Simulation summary

- Pt2AgNiSi4 (space group Pm): MACE-MPA-0 (machine-learned potential) mean atomic volume 14.9 Å³/atom
- rhombohedral antimony triselenide: r2SCAN+rVV10 mean atomic volume 27.2 Å³/atom [experiment: Sb2Se3 (Pnma): volume = 26.92 Å³/atom (diffraction)]
- AuCu3-type YIn3 (space group Pm-3m), at 6 GPa: r²SCAN mean atomic volume 22.7 Å³/atom [experiment: YIn3 (Pm-3m) at ambient pressure: volume = 24.33 Å³/atom (diffraction)]
- actinium cadmium oxide (Ac$_2$CdO$_4$) (space group Cmce, orthorhombic): r²SCAN mean atomic volume 17.0 Å³/atom